First-principles data

chalcopyrite ZnSnN2 (I-42d) was studied in r²SCAN (remark: without LO-TO splitting), where its highest optical phonon frequency at Γ equals 661 1/cm.
Within r2SCAN+rVV10, CaEuI4 (P2/m) is found to have a CB effective mass m_n* within the layers of 0.55 m₀, an electron effective mass for density of states calculations of 0.59 m₀, a N_C (300 K) of 1.1e+19 cm⁻³, a splitting between the lowest CB and the next like-spin CB of 0.06 eV, a separation between E_c↑ and E_c↓ of 0.30 eV and a hole effective mass of 27 m₀.
ZrKCs2OH5 (I4mm, #107) (-1% axial strain in the [100] direction) was studied in PBEsol, where its min. optical phonon freq. at Γ (imag. as negative) equals -128.7 1/cm, its average high-frequency dielectric constant equals 3.347 and its long-wavelength index of refraction (isotropic average) equals 1.829.
Within r²SCAN, B2 CoZr (Pm-3m, #221) (spin-unpolarized) is found to have a mean atomic volume of 16 Å3/atom. As measured, CoZr (Pm-3m) has a volume of 16.29 Å³/atom (diffraction).
CoNaCs2C6N6 (Fm-3m, #225) (+3.6% (001) biaxial strain, out-of-plane dimension fixed) was studied in HSE06+BSE, where its photon energy of the first optically allowed exciton resonance equals 5.543 eV and its refractive index at 589 nm including excitonic effects equals 1.602.
Within r²SCAN, Cd2BaLi2Ge2 (R-3m, #166) is found to have an intraband plasma frequency of 2.62 eV, an rms Fermi velocity ⟨v_F²⟩^(1/2) of 4.99 ×10⁵ m/s, a bulk resistivity × electron mean free path of 38.4 ×10⁻¹⁶ Ω m², a lowest plasma frequency ω_p of 2.10 eV, a largest principal value of ω_p of 2.84 eV and a best-axis ρλ of 33.2 ×10⁻¹⁶ Ω m².
RhCo2Se4 (P-1, #2) was studied in r²SCAN, where its E_form equals -0.4 eV per atom.
The 119Sn Mössbauer spectrum of SnAcRbS3 (P21/m, #11) was studied in r2SCAN+rVV10, where its δ_IS (Sn, rel. to CaSnO3 or SnO2) equals 2.85 mm/s, its Sn quadrupole splitting equals 1.15 mm/s, its EFG tensor eigenvalue V_zz for Sn equals -13.9 ×10²¹ V/m² and its η_Q(Sn) equals 0.07.
Within r²SCAN, X2-Er2SiO5 (for T = 600 K) is found to have a frequency below which phonons contribute 50% of κ_L in 100 nm grains of 54 1/cm and a frequency below which phonons contribute 90% of κ_L in 100 nm grains of 261 1/cm.
SiS (C2/m, #12) was studied in rVV10 (remark: doubtful: the gap is so narrow that the bands may be crossed or inverted), where its calculated direct band gap equals 0.465 eV.
Within rVV10, TaZr2Se4Te2 (P3m1, #156) is found to have a near-Fermi-level density of states (DOS, window half-width ≈ 0.2 eV) of 0.426 states/eV per atom, a Hill shear modulus of 21.50 GPa, a modulus of elasticity (Hill average) of 53.52 GPa, a C11 of 91.77 GPa, a C12 of 21.99 GPa and a C13 of 14.54 GPa.
Within r²SCAN, SnAu3Ca2 (Pmm2, #25) is found to have a L* of 74, an a* of 2, a colour coordinate b* of -3 and a C* of 4.
Within r²SCAN, Ca2SrS3 (Immm, #71) is found to have a modulus of rigidity of 39.6 GPa, a tensile modulus of 96.7 GPa, a Poisson coefficient of 0.22, a density of 2.97 g/cm³, an incompressibility K of 57.8 GPa and an elastic anisotropy (universal index) of 0.30.
Within r²SCAN, In2CuSeS3 (P1, #1) is found to have an intraband plasma frequency of 1.59 eV, an rms Fermi velocity ⟨v_F²⟩^(1/2) of 2.20 ×10⁵ m/s, a bulk resistivity × electron mean free path of 46.5 ×10⁻¹⁶ Ω m², a lowest plasma frequency ω_p of 1.43 eV, a largest principal value of ω_p of 1.73 eV and a best-axis ρλ of 40.1 ×10⁻¹⁶ Ω m².
Within r2SCAN+rVV10, La4ScTe5 (I4/mmm) is found to have an Im ε_inter at ħω = 3 eV of 3.9 and an Im ε_inter at ħω = 5 eV of 8.5.
AuTi3 (P4/mmm, #123) (+2% (001) biaxial strain) was studied in BEEF-vdW, where its near-Fermi-level density of states (DOS, window half-width ≈ 0.2 eV) equals 0.986 states/eV per atom, its average Fermi velocity equals 2.318 10⁵ m/s, its total energy per atom referenced to zero strain equals 1.198 meV atom⁻¹ and its average in-plane normal stress (+ tensile, − compressive) equals 0.839 GPa.
Kr (Fm-3m) (at 4.5 GPa) was studied in BEEF-vdW, where its mean atomic volume equals 35 Å3/atom.
Within r2SCAN+rVV10, C8H5FeNO2S (P21/m, #11) is found to have a magnetic moment per atom of 0.0 μB per atom.
Within r²SCAN, a vacancy–hydrogen defect pair (v_Ge–H_i) in argutite (GeO2) (remark: the host may rearrange around v_Ge–H_i(+1); the host may rearrange around v_Ge–H_i(0); v_Ge–H_i can rearrange into a lower defect) is found to have a (+1/0) thermodynamic transition level above the valence band edge of 0.11 eV.
Within r2SCAN+rVV10, Cs3SbS3 (P213) is found to have an electron effective mass of 6.00 m₀.
Within r²SCAN, Cu3GdPb2Sr2O8 (P4/mmm, #123) is found to have an ab-plane hole mass of 0.41 m₀.
A nitrogen substitutional on oxygen (N_O) in ZrPtBa2O6 (Fm-3m, #225) was studied in r2SCAN with HSE06 band edges, where its (+1/0) thermodynamic transition level above the valence band edge equals 1.29 eV, its (+1/0) thermodynamic transition level below the conduction band edge equals 2.02 eV, its (0/−1) thermodynamic transition level above the valence band edge equals 1.71 eV and its (0/−1) thermodynamic transition level below the conduction band edge equals 1.60 eV.
Within PBEsol, ScLaO2 (R-3m, #166) is found to have a mean atomic volume of 19 Å3/atom.
Bi (01-12)/single-layer MoS2 was studied in r2SCAN+rVV10, where its unrelaxed work of separation W_sep equals 0.362 J/m2, its interlayer distance equals 3.47 Å and its work function Φ of the contact equals 4.22 eV.
The (121) surface of Ca2SnS4 (Pnma) (ending in S over 2 S, from the bulk band edges) was studied in r2SCAN+rVV10, where its conduction band minimum below the vacuum level equals 3.7 eV.
Ga3PSb2 (Imm2, #44) was studied in LDA, where its mean atomic volume equals 25 Å3/atom.
V2SrO4Se2 (P-1, #2) was studied in r2SCAN+U (remark: the magnetic order is undecided), where its magnetic moment per atom equals 0.2 μB per atom.
Electrons in RbCaAs (P4/nmm) was studied in r2SCAN with spin–orbit coupling, where its maximum power factor divided by relaxation time at 300 K with a Seebeck coefficient magnitude of at least 100 μV/K equals 2.1 ×10¹⁰ W/(m K² s), its maximum power factor divided by relaxation time at 600 K with a Seebeck coefficient magnitude of at least 100 μV/K equals 5.9 ×10¹⁰ W/(m K² s) and its maximum power factor divided by relaxation time at 900 K with a Seebeck coefficient magnitude of at least 100 μV/K equals 26 ×10¹⁰ W/(m K² s).
Within r2SCAN+rVV10, TaOF3 (I4/m, #87) is found to have a mean atomic volume of 13 Å3/atom.
Ce3Na3GeS8 (R-3m, #166) was studied in r2SCAN+rVV10, where its magnetic moment per atom equals 0.1 μB per atom.
P63/mmc Ta4AlC3(0001) on R-3c Ga2O3(0001) was studied in r2SCAN+rVV10 (remark: this method failed a lab check: work of separation), where its work of separation W_sep equals 2.17 J/m2.
Within r2SCAN+rVV10 with dielectric-dependent hybrid r2SCAN band edges, a tetragonal AlInP2 (112) [zincblende (110)]/cubic AlAs (110) junction (remark: not checked against measurements) is found to have a barrier height for holes going from AlInP2 to AlAs of -0.05 eV and a barrier height for electrons going from AlAs to AlInP2 of 0.08 eV.